We ran rVV10 on C<sub>6</sub>H<sub>4</sub>F<sub>8</sub>N<sub>2</sub>O<sub>6</sub> (P-1, #2) (under biaxial strain of -0.8% in the (100) plane) (remark: doubtful) and found that its electron effective mass is 7.28 m_e. We ran DFT (r2SCAN) on CaAs<sub>2</sub> (Pnma, #62) and found that its elastic constant (C44) is 39.4 GPa, its elastic constant (C55) is 26.2 GPa and its elastic constant (C66) is 35.8 GPa. We ran hybrid DFT (HSE06) on As substituting for N (site 8 of 8) in InGaN2 (Cm) (1 in 16) and found that its computed widest gap near the Fermi level is 0.722 eV and its computed gap between filled and empty levels is 0.722 eV. In experiments on In0.5Ga0.5N (alloy, wurtzite, P63mc), the band gap is 1.75 eV (film, 295 K, optical absorption). We ran DFT (r2SCAN) on Ti<sub>3</sub>HfSi<sub>2</sub>Ge<sub>2</sub> (Pm, #6) and found that its volume is 15.9 Å³/atom. When Ti<sub>4</sub>MgN<sub>2</sub>S (P-6m2, #187) is calculated with DFT (r2SCAN), the elastic constant (C11) is 270 GPa, the elastic constant (C12) is 69.7 GPa, the elastic constant (C13) is 71.3 GPa, the elastic constant (C33) is 254 GPa and the elastic constant (C44) is 87.3 GPa. When ordered CoAs<sub>0.5</sub>P<sub>0.5</sub> (Pmn2<sub>1</sub>, #31) is calculated with DFT (r2SCAN), the field gradient Vzz (As) is 10.2 ×10²¹ V/m², the field gradient's asymmetry (As) is 0.96, the quadrupole coupling size (As) is 76.8 MHz, the highest NQR line (As) is 43.9 MHz, the field gradient Vzz (P) is 4.61 ×10²¹ V/m² and the field gradient's asymmetry (P) is 0.67. We ran DFT (r2SCAN) on Ni<sub>3</sub>Pd<sub>2</sub>Co<sub>2</sub>(100) surface (Imm2, #44) (3.9 Å thin film) and found that its magnetic moment is 1.06 μB/atom. When ZrSnS2 (P63/mmc) is calculated with DFT (r2SCAN), the magnetic moment is 0.17 μB/atom. We ran PBEsol+DMFT on Co<sub>3</sub>Mn<sub>2</sub>Ge (P-3m1, #164) and found that its largest lasting moment of a d shell in the paramagnet is 3.394 μB and its largest instantaneous moment of a d shell is 3.579 μB. When monolayer WSSe (Se side down) in contact with Co(0001) is calculated with r2SCAN+rVV10, the unrelaxed work of separation is 0.955 J/m², the spacing is 2.47 Å, the work function of the contact is 5.14 eV and the change of vacuum level on adding the sheet is -0.271 eV. When Zn<sub>3</sub>BeTe<sub>4</sub>(100) surface (I-42m, #121) (14.9 Å thin film) is calculated with DFT (r2SCAN), the surface energy is 0.90 J/m2. We ran r2SCAN with spin–orbit coupling on InAgGeSe<sub>4</sub> (I-4, #82) and found that its undoped Seebeck coefficient (a, 900 K) is -563 μV/K and its undoped Seebeck coefficient (c, 900 K) is -521 μV/K. We ran DFT (r2SCAN) on Al<sub>2</sub>Pt<sub>9</sub>Y (P4/mmm, #123) and found that its colour CIELAB (L*) is 81, its colour CIELAB (a*) is 0.00, its colour CIELAB (b*) is -4 and its colour CIELAB (C*) is 4. We ran r2SCAN+U+rVV10 on AuCuKBr<sub>6</sub> (P1, #1) and found that its largest spin moment within a sphere is 0.47 μB. When Cu<sub>2</sub>V<sub>3</sub> (I4/mmm, #139) (3 GPa) is calculated with DFT (r2SCAN), the lowest optical phonon at the zone centre (negative if imaginary) is 151.8 cm⁻¹. When K2PdF4 (C2/m) is calculated with DFT (r2SCAN), the highest phonon frequency is 565 cm-1, the highest longitudinal phonon frequency at gamma is 565 cm-1, the mean phonon frequency is 221 cm-1, the Debye temperature of the mean phonon frequency is 425 K, the widest phonon gap is 162 cm-1 and the zero point energy is 41.2 meV/atom. When ZnCd<sub>2</sub>SeTe<sub>2</sub>(100) surface (I-4m2, #119) (6.6 Å thin film) is calculated with HSEsol, the computed smallest direct gap is 2.167 eV. We ran DFT (r2SCAN) on BiCu<sub>2</sub>O<sub>6</sub>P (Pnma, #62) and found that its rms displacement at 298 K (Bi, a) is 0.080 Å, its rms displacement at 298 K (Bi, b) is 0.087 Å, its rms displacement at 298 K (Bi, c) is 0.080 Å, its rms displacement at 298 K (Cu, a) is 0.093 Å, its rms displacement at 298 K (Cu, b) is 0.071 Å and its rms displacement at 298 K (Cu, c) is 0.081 Å. When delta-Ni<sub>3</sub>Nb (under biaxial strain of +1.6% in the (010) plane) is calculated with MS-PBEl, the density of states within about 0.2 eV of the Fermi level is 0.641 states/eV per atom, the energy relative to the unstrained cell is 7.650 meV/atom and the mean in-plane stress, positive in tension is 6.535 GPa. We ran DFT-PBEsol on Sr2Zn (I4/mcm) and found that its bulk modulus is 20 GPa. We ran r2SCAN+rVV10 with HSE06 band edges on a native antimony interstitial in ordered In<sub>0.25</sub>Al<sub>0.75</sub>Sb (P-43m, #215) and found that its transition level above valence band (+1/0) is 0.78 eV, its transition level below conduction band (+1/0) is 0.72 eV, its transition level above valence band (0/-1) is 0.90 eV and its transition level below conduction band (0/-1) is 0.60 eV. When CoZnCa<sub>3</sub>O<sub>6</sub> (C2/c, #15) is calculated with r2SCAN+U, the mean spins with what they induce (Co) is 1 μB. We ran r2SCAN+rVV10 on ThFeI (P-3m1, #164) and found that its computed band gap is 0.00 eV. When BSiSbN4 (R3) is calculated with hybrid DFT (HSE06), the computed smallest direct gap is 4.291 eV. We ran DFT (r2SCAN) on Ca5Au6Zn (Immm) and found that its nearest neighbours (Au–Zn) is 2.76 Å and its nearest neighbours (Ca–Au) is 2.98 Å. We ran hybrid DFT (HSE06) on TlAlBr4 (P2/c) and found that its computed least direct gap is 4.96 eV, its computed band gap with spin-orbit coupling is 4.62 eV and its computed least direct gap with spin-orbit coupling is 4.62 eV. We ran DFT (r2SCAN) on MgCu<sub>2</sub>O<sub>4</sub> (R3m, #160) (T = 300 K) and found that its frequency below which heat is carried (50%) is 72 cm-1 and its frequency below which heat is carried (90%) is 150 cm-1. We ran DFT-PBEsol on AlGa<sub>2</sub>AsSb<sub>2</sub> (Imm2, #44) (lattice parameters set to Ga<sub>2</sub>AlPSb<sub>2</sub> values) and found that its computed smallest direct gap is 0.806 eV. When the boron vacancy in beta-Li<sub>3</sub>BN<sub>2</sub> is calculated with r2SCAN with HSE06 band edges (remark: further charges may be stable), the transition level above valence band (+3/+2) is 0.34 eV, the transition level below conduction band (+3/+2) is 4.37 eV, the transition level above valence band (+2/+1) is 1.33 eV, the transition level below conduction band (+2/+1) is 3.37 eV, the transition level above valence band (+1/0) is 2.63 eV and the transition level below conduction band (+1/0) is 2.07 eV. When Ba2(C2HO4)2(C2O4)·2H2O (P21/c) is calculated with r2SCAN+rVV10, the mean Bader charge (Ba) is 1.71 e, the mean Bader charge (H) is 0.65 e, the mean Bader charge (C) is 1.74 e and the mean Bader charge (O) is -1.27 e. We ran DFT (r2SCAN) on Al<sub>4</sub>Au<sub>3</sub>CuY<sub>2</sub> (P-4m2, #115) and found that its field gradient Vzz (Y) is 3.51 ×10²¹ V/m², its field gradient's asymmetry (Y) is 0.08, its field gradient Vzz (Cu) is -1.11 ×10²¹ V/m², its field gradient's asymmetry (Cu) is 0.00, its quadrupole coupling size (Cu) is 5.93 MHz and its highest NQR line (Cu) is 2.96 MHz. We ran DFT (r2SCAN) on MoHfGe (Pnma, #62) (uniaxial [010] strain of +0.5%) and found that its computed band gap is 0.00 eV.